DFT results

compound & symmetry & case & experiment & theory & remark & result \\
\hline
Y4AsTe2S & P2/m & - & - & r2SCAN+rVV10 & - & L* 60; CIELAB a* (+ red, − green) 3; yellowness (b*) 7; CIE 1976 a,b chroma 8 \\
CdIr$_{3}$Mg$_{2}$Ru$_{3}$Ti$_{3}$ & Imm2 & - & - & optB88-vdW & - & theoretical band gap 0.00 eV \\
amorphous CoB (atomic ratio Co:B = 81:19) & - & - & - & r2SCAN & a learned potential made the glass & volumetric mass density 8.410 g/cm3; mean coordination 12.16; mean nearest-neighbour bond distance 2.405 Å; formation energy 0.044 eV per atom \\
Pb$_{6}$S$_{5}$ & C2/m & - & - & r2SCAN+rVV10 & - & Drude plasma frequency 0.95 eV; root-mean-square Fermi velocity 4.41 ×10⁵ m/s; ρ$_{0λ}$ product 261 ×10⁻¹⁶ Ω m²; min. plasma freq. 0.79 eV; plasma frequency along the direction where it is highest 1.10 eV; resistivity–mean free path product along the best axis 215 ×10⁻¹⁶ Ω m² \\
AuGeY$_{2}$ & Amm2 & - & - & r2SCAN & - & real part ε$_{1}$ of the complex permittivity for 633 nm light 3.4; imaginary part of the dielectric function at 633 nm 20 \\
C$_{13}$H$_{16}$ClCuN$_{3}$O$_{3}$ & P$\bar{1}$ & - & - & r2SCAN+rVV10 & - & number of electrons in occupied 2p states per N atom 3.6; occupied N 2p band center relative to the valence band maximum -5.57 eV; number of electrons in occupied 1s states per H atom 0.6; occupied H 1s band center relative to the valence band maximum -5.84 eV; number of electrons in occupied 3d states per Cu atom 9.3; occupied Cu 3d band center relative to the valence band maximum -2.22 eV \\
BiCoO$_{5}$V & P$\bar{1}$ & - & - & r2SCAN+U & - & magnetic moment 0.00 Bohr magnetons per atom \\
Cl$_{5}$Cs$_{2}$OU & I4mm & - & - & r2SCAN+U shifted to the HSE06 gap & - & refractive index in the long-wavelength limit 1.68; high-frequency relative permittivity 2.82; RI at 589 nm 1.70; optical birefringence (λ → ∞) 0.024; double refraction for 589 nm light 0.022; constringence 38 \\
Pt2NiCu2Al7 & Cm & neutral Al-on-Cu antisite (next to 5 Al and 3 Ni), 36-atom cell, from the pure elements & - & PBEsol & - & formation energy 0.28 eV \\
BaAu2O4 & I41/a & at 600 K & - & r2SCAN & - & wavenumber below which vibrational modes carry 50% of the heat current 47 1/cm; wavenumber below which vibrational modes carry 90% of the heat current 111 1/cm \\
CuMn$_{4}$ & I4/mmm & (107) face & - & r2SCAN & - & surface formation energy 1.82 J m⁻² \\
MgNiSn & F$\bar{4}$3m & - & - & r2SCAN & - & DOS at the Fermi level 0.50 per eV per atom \\
ν-BEuO$_{3}$ & - & - & - & r2SCAN & - & effective valence band density of states (300 K) 1.4e+20 per cm³; separation of the two highest valence bands in the VBM spin channel 0.16 eV; energy distance to the opposite-spin VBM 0.58 eV \\
Cu$_{4}$NiPd & P4/mmm & - & - & r2SCAN & metallic, and in good metals electrons carry most of the heat & electron thermal conductivity k$_{e}$ at 300 K (WF law) 270 W/mK; bulk-to-shear modulus ratio 4.18; longitudinal wave velocity 4.88 km/s; transverse elastic wave velocity v$_{t}$ 2.08 km/s; average speed of sound 2.35 km/s; θ$_{D}$ 307 K; minimum lattice thermal conductivity 0.97 W/mK \\
Co$_{2}$Ga$_{2}$Y & I4/mmm & (100) face, 4.0 Å film & - & HSE06 & - & theoretical band gap 0.00 eV \\
BrF$_{6}$K$_{3}$Ni & P4/mbm & - & - & r2SCAN+U & - & V$_{zz}$(Ni) -1.11 ×10²¹ V/m²; η of the EFG at Ni 0.69; magnitude of e²qQ/h at the Ni site 4.35 MHz; maximum nickel nuclear quadrupole resonance (NQR) frequency 2.34 MHz; V$_{zz}$(Br) -1.21 ×10²¹ V/m²; η of the EFG at Br 0.00 \\
orthorhombic PSi & - & - & a = 3.526, b = 20.563, c = 13.666 Å (single crystal, 293 K, single-crystal X-ray diffraction, on the paper's own axes) & BLYP & it relaxed far from the starting structure & lattice parameter a 3.597 Å; b 21.015 Å; unit-cell edge length c 22.933 Å \\
KBiS2 & R-3m & Bi on S's site & - & r2SCAN+rVV10 with HSE06 band edges & further charges may be stable & (+/3+) transition level above the valence band 0.89 eV; (+/3+) transition level below the conduction band 1.25 eV; (0/+) donor level above the valence band 0.95 eV; (0/+) donor level below the conduction band 1.19 eV; (-/0) acceptor level above the valence band 1.04 eV; (-/0) acceptor level below the conduction band 1.10 eV \\
CuIrRh$_{2}$ & P4/mmm & - & - & r2SCAN & - & Drude plasma frequency 6.42 eV; root-mean-square Fermi velocity 5.26 ×10⁵ m/s; ρ$_{0λ}$ product 6.88 ×10⁻¹⁶ Ω m²; min. plasma freq. 5.55 eV; plasma frequency along the direction where it is highest 6.81 eV; resistivity–mean free path product along the best axis 6.06 ×10⁻¹⁶ Ω m² \\
YAM (Al$_{2}$O$_{9}$Y$_{4}$) & - & Er dopant on an Y site, site 4e at 0.02 0.1 0.31, in the growth that favours it most & - & r2SCAN with HSE06 band edges & - & E$_{form}$ at the VBM (q = 0) 0.12 eV \\
AsMnPd$_{5}$ & P4/mmm & - & - & r2SCAN & metallic, and in good metals electrons carry most of the heat & bulk-to-shear modulus ratio 2.59; longitudinal wave velocity 4.90 km/s; transverse elastic wave velocity v$_{t}$ 2.47 km/s; average speed of sound 2.77 km/s; θ$_{D}$ 331 K; minimum lattice thermal conductivity 0.88 W/mK \\
Mo$_{2}$S$_{6}$Se$_{4}$Sn$_{3}$ & P3m1 & - & - & HSE06 & - & theoretical band gap 0.00 eV \\
CdBeO2 & I-42d & (110) surface, ending in O over CdBe, from the bulk band edges & - & r2SCAN & - & surface IP 6.19 eV \\
GePdS & Pca2$_{1}$ & neutral vacant S site & - & r2SCAN+rVV10 & - & change in total supercell magnetisation on introducing a vacancy 0.00 μ_B \\